compound	space group	system	theory	result	measured
tetragonal SrAl₄	#139	-	DFT-PBE	lattice constant a 4.456 angstrom; c 11.26 angstrom; ρ_calc 2.904 g/cm3; mean nearest-neighbor separation 2.805 angstrom; min. Al–1NN distance 2.617 angstrom; largest Al–ligand distance in the first coordination shell 2.690 angstrom	a = 4.461, c = 11.209 Å, density 2.948 g/cm³ (X-ray density)
SnGe	F-43m	-0.8% biaxial strain in the (001) plane	DFT-PBE	average DOS within approximately ±0.2 eV of the Fermi level 0.052 states/eV per atom; energy difference ΔE with respect to the unstrained lattice 0.945 meV/atom; avg. in-plane stress (+ = tension) -0.632 GPa	-
hexagonal SrHgCdF₆	#174	-	DFT (r2SCAN)	net magnetization 0.0 μB per atom	-
Cu2CoCl6	Pnnm	-	r2SCAN+rVV10	largest site-resolved magnetic moment 2.63 μB; volume magnetization μ0M 0.32 T	-
tetragonal HgMnCrF₆	#131	-	DFT-PBE	largest site-resolved magnetic moment 4.14 μB; volume magnetization μ0M 0.68 T; absolute DOS spin polarization at EF 8 %; magnetic energy difference ΔE = E_other − EFM (lowest-energy other order) 6 meV per magnetic atom	-
GaAs–GaSb mixed crystal with 50% GaSb and Cd impurities at a density of 10^18.43 cm⁻³ (growth conditions: 500 °C, anion share 0.3)	-	-	HSE (33% exact exchange) defect and phase energies with PBEsol corrections in mass action	log₁₀ of the solute saturation concentration in cm⁻³ 18.41; dopant supersaturation 0.00722 eV	-
tetragonal CaCdF₄	#141	-	DFT (r2SCAN)	ρ_calc 4.78 g/cm3; signed distance to the hull of all other phases (positive above) 2 meV/atom; cohesive energy per atom 4.48 eV atom⁻¹	-
tetragonal HgZn₂SSe₂	#119	-	DFT-PBEsol	directional harmonic mean hole mass ⟨1/mh*⟩⁻¹ 0.119 m_0; G_VRH 23.37 GPa; aggregate Young's modulus Y (VRH) 62.50 GPa; C11 101.4 GPa; C12 34.66 GPa	-
LaScSb	I4/mmm	no spin	DFT (r2SCAN)	average volume per atom 29 Å³ per atom	-
LiLaO2	Pnma	-	DFT-PBE	net magnetization 0.0 μB per atom	-
hexagonal NbAuZn	#194	-	DFT (r2SCAN)	average volume per atom 16 Å³ per atom	-
tetragonal TiAgAl	#107	-	DFT-PBEsol	bulk modulus B 122 GPa	-
tetragonal NaLiW₂N₂F₈	#115	-	DFT-PBE	average volume per atom 16 Å³ per atom	-
thiogallate-type CdAl₂S₄	-	-	DFT (r2SCAN)	ρ_calc 3.07 g/cm3; signed distance to the hull of all other phases (positive above) -42 meV/atom; cohesive energy per atom 4.03 eV atom⁻¹	density 3.06 g/cm³ (thiogallate)
monoclinic NbRh₂B₂	#9	-	DFT (r2SCAN)	ρ_calc 9.41 g/cm3; signed distance to the hull of all other phases (positive above) -8 meV/atom; cohesive energy per atom 6.55 eV atom⁻¹; DOS at the Fermi level 0.36 per eV per atom	-
orthorhombic SrSn	#63	-	DFT (r2SCAN)	min. plasma freq. over all directions 1.73 eV; max. eigenvalue of the ωp tensor 3.06 eV; vF (rms) 4.93 10⁵ m/s; ρ0λ 40.4 10⁻¹⁶ Ω m²; ρλ along the best axis 28.2 10⁻¹⁶ Ω m²; product of bulk resistivity and mean free path along the least favourable axis 73.6 10⁻¹⁶ Ω m²	-
tetragonal Ba₂ZrNbO₆	#123	-	MACE-MPA-0 (machine-learned potential)	G_VRH 76.98 GPa; aggregate Young's modulus Y (VRH) 197.5 GPa; C11 284.8 GPa; C12 84.88 GPa; C13 86.00 GPa; C33 279.1 GPa	-
triclinic LiTbW₂O₈	#1	-	DFT (r2SCAN)	average volume per atom 12 Å³ per atom	-
trigonal GaVC₂	#156	-	DFT-PBE	ΔHf 0.4 eV atom⁻¹	-
tetragonal Ba₄Mo₁₃O₁₄N₇	#123	-	DFT (r2SCAN)	ΔHf -1.7 eV atom⁻¹	-
rhombohedral TiMoReB₆	#160	NSP calculation	DFT (r2SCAN)	ΔHf -0.6 eV atom⁻¹	-
cubic Fe₃PdN	#221	-	DFT (r2SCAN)	vF (rms) 2.84 10⁵ m/s; ω_p²(majority spin) − ω_p²(minority spin) -3.7 eV²	-
cubic Zr₃Mn₃C	#227	-	DFT (r2SCAN)	average volume per atom 17 Å³ per atom	-
tetragonal CaCuN	#131	-	DFT (r2SCAN)	computed direct band gap 0.51 eV	-
monoclinic RbS₃	#5	-	r2SCAN+rVV10	ρ_calc 2.54 g/cm3; cohesive energy per atom 3.14 eV atom⁻¹	-
zinc-blende GaAs	-	+2.4% uniaxial deformation along [110]	vdW-DF-cx	lowest zone-center optical phonon frequency (negative if imaginary) 253.1 cm^-1	-
orthorhombic TaReSi	#46	-	DFT-PBE	bulk modulus B 256 GPa	-
rhombohedral Li₂AuN₃	#166	-	DFT (r2SCAN)	ρ_calc 6.36 g/cm3; cohesive energy per atom 3.79 eV atom⁻¹; DOS at the Fermi level 0.277 per eV per atom	-
PdAsP	P-1	-	hybrid DFT (HSE06)	computed energy gap 0.8 eV	PdAsP (phase not stated): band gap 0.45 eV
H–Si(NH)–O–Si–Cl dimers	-	-	VASP (PBE, half hole)	N 1s chemical shift -1.39 eV; left-atom Si 2p core level shift 1.15 eV	-
trigonal BaGaPbH	#156	-	r2SCAN+rVV10	net magnetization 0.0 μB per atom	-
tetragonal K₂BaCl₄	#139	-	r2SCAN+rVV10	ΔHf -2.6 eV atom⁻¹	-